First-principles data

Q: What does hybrid DFT (HSE06) give for KSnBr₃ (potassium tin tribromide) [#63]?
A: The calculated smallest direct band-gap energy Eg,dir is 2.89 eV, the calculated band-gap energy (incl. SOC) is 2.58 eV and the calculated lowest direct bandgap including spin-orbit interaction is 2.73 eV.

Q: What does hybrid DFT (HSE06) give for rubidium lithium barium chloride (RbLiBaCl₄) [#11]?
A: The calculated smallest direct band-gap energy Eg,dir is 6.39 eV and the calculated band-gap energy (incl. SOC) is 6.38 eV.

Q: What does hybrid DFT (HSE06) give for mercury chromium bromide (HgCrBr₃) [#148]?
A: The calculated smallest direct band-gap energy Eg,dir is 0.91 eV and the calculated band-gap energy (incl. SOC) is 0.81 eV.

Task: estimate the hybrid DFT (HSE06) result for strontium iridium fluoride (SrIrF₆) [#148].
Answer: calculated smallest direct band-gap energy Eg,dir 2.20 eV

Q: What does hybrid DFT (HSE06) give for cadmium rhodium sulfide (CdRh₂S₄) [#227]?
A: The calculated smallest direct band-gap energy Eg,dir is 2.12 eV and the calculated band-gap energy (incl. SOC) is 1.94 eV.

Task: estimate the hybrid DFT (HSE06) result for magnesium zirconium tin oxide (Mg₂ZrSnO₆) [#146].
Answer: calculated smallest direct band-gap energy Eg,dir 5.91 eV, calculated band-gap energy (incl. SOC) 5.83 eV and calculated lowest direct bandgap including spin-orbit interaction 5.89 eV

Task: estimate the r2SCAN+rVV10 result for C₁₂H₆O₃ [#15].
Answer: calculated smallest direct band-gap energy Eg,dir 3.15 eV

Task: estimate the hybrid DFT (HSE06) result for Cr₃BO₆ [#62].
Answer: calculated smallest direct band-gap energy Eg,dir 4.26 eV

Task: estimate the B3LYP result for Ce₂O₃ (cerium(III) oxide) [#164] (at the r2SCAN+U geometry).
Answer: calculated smallest direct band-gap energy Eg,dir 3.22 eV
Experimentally, it has a band gap of 2.4 eV.

Q: What does hybrid DFT (HSE06) give for P₂S₅ (phosphorus pentasulfide) [#15]?
A: The calculated smallest direct band-gap energy Eg,dir is 2.58 eV and the calculated band-gap energy (incl. SOC) is 2.51 eV.

Task: estimate the hybrid DFT (HSE06) result for Cs₂Sr₂(CO₃)₃ [#199].
Answer: calculated smallest direct band-gap energy Eg,dir 6.49 eV and calculated band-gap energy (incl. SOC) 6.49 eV

Q: What does hybrid DFT (HSE06) give for Ba₄GeP₄ [#137]?
A: The calculated smallest direct band-gap energy Eg,dir is 1.05 eV and the calculated band-gap energy (incl. SOC) is 0.96 eV.

Task: estimate the hybrid DFT (HSE06) result for MgCrV(PO₄)₂F₂ [#1].
Answer: calculated smallest direct band-gap energy Eg,dir 3.28 eV

Q: What does hybrid DFT (HSE06) give for calcium iron nitride (Ca₄FeN₄) [#73]?
A: The calculated smallest direct band-gap energy Eg,dir is 1.79 eV.

Task: estimate the hybrid DFT (HSE06) result for CH₁₀Cl₃MnNO₂ [#14].
Answer: calculated smallest direct band-gap energy Eg,dir 5.66 eV

Task: estimate the hybrid DFT (HSE06) result for lithium silver uranium telluride (Li₃AgU₂Te₆) [#12].
Answer: calculated smallest direct band-gap energy Eg,dir 1.35 eV

Q: What does hybrid DFT (HSE06) give for TlTcCl4 [P-1]?
A: The calculated smallest direct band-gap energy Eg,dir is 2.39 eV.

Q: What does hybrid DFT (HSE06) give for cerium scandium iodide (CeSc₂I₆) [#12]?
A: The calculated smallest direct band-gap energy Eg,dir is 0.53 eV.

Task: estimate the hybrid DFT (HSE06) result for Li5Co3O8 [P1].
Answer: calculated smallest direct band-gap energy Eg,dir 2.53 eV

Task: estimate the hybrid DFT (HSE06) result for K₂Mn(SO₄)F₃ [#14].
Answer: calculated smallest direct band-gap energy Eg,dir 3.62 eV

Q: What does hybrid DFT (HSE06) give for Li₂Sn(BO₃)₂ [#147]?
A: The calculated smallest direct band-gap energy Eg,dir is 6.11 eV, the calculated band-gap energy (incl. SOC) is 5.74 eV and the calculated lowest direct bandgap including spin-orbit interaction is 6.10 eV.

Q: What does LC-ωPBE give for rutile magnesium fluoride (geometry optimized with r2SCAN)?
A: The calculated smallest direct band-gap energy Eg,dir is 15.30 eV.
In experiments on MgF2 (P42/mnm), the band gap is 12.4 eV (reflectance).

Q: What does hybrid DFT (HSE06) give for silver palladium neptunium oxide (AgPdNpO₆) [#15]?
A: The calculated smallest direct band-gap energy Eg,dir is 1.38 eV.

Q: What does hybrid DFT (HSE06) give for Sn₃I₄Br₂ [#43]?
A: The calculated smallest direct band-gap energy Eg,dir is 2.54 eV.

Task: estimate the hybrid DFT (HSE06) result for CsHIBr [Pm].
Answer: calculated smallest direct band-gap energy Eg,dir 5.01 eV, calculated band-gap energy (incl. SOC) 4.77 eV and calculated lowest direct bandgap including spin-orbit interaction 4.77 eV

Q: What does hybrid DFT (HSE06) give for C10H10S8 [P-1]?
A: The calculated smallest direct band-gap energy Eg,dir is 2.66 eV and the calculated band-gap energy (incl. SOC) is 2.63 eV.

Q: What does hybrid DFT (HSE06) give for cadmium iron fluoride (CdFe₂F₆) [#136]?
A: The calculated smallest direct band-gap energy Eg,dir is 2.56 eV.

Q: What does hybrid DFT (HSE06) give for C₁₂H₉N₂O₅PV [#11]?
A: The calculated smallest direct band-gap energy Eg,dir is 2.95 eV.

Task: estimate the hybrid DFT (HSE06) result for intermetallic Ra₂Sn [#225].
Answer: calculated smallest direct band-gap energy Eg,dir 0.52 eV, calculated band-gap energy (incl. SOC) 0.18 eV and calculated lowest direct bandgap including spin-orbit interaction 0.46 eV

Task: estimate the hybrid DFT (HSE06) result for GaAsO₃ [#148].
Answer: calculated smallest direct band-gap energy Eg,dir 5.16 eV

Q: What does hybrid DFT (HSE06) give for barium yttrium iron oxide (BaYFe₂O₅) [#51]?
A: The calculated smallest direct band-gap energy Eg,dir is 2.00 eV.

Task: estimate the hybrid DFT (HSE06) result for Ag2ZnO2 [P43212].
Answer: calculated smallest direct band-gap energy Eg,dir 1.31 eV and calculated band-gap energy (incl. SOC) 1.29 eV